Table 5. Ionization energy of some elements
Element	IE (eV)
americium (Am)	5.97
terbium (Tb)	5.86
cerium (Ce)	5.54
aluminum (Al)	5.99
zinc (Zn)	9.39
barium (Ba)	5.21
antimony (Sb)	8.61
gold (Au)	9.23
xenon (Xe)	12.13
lanthanum (La)	5.58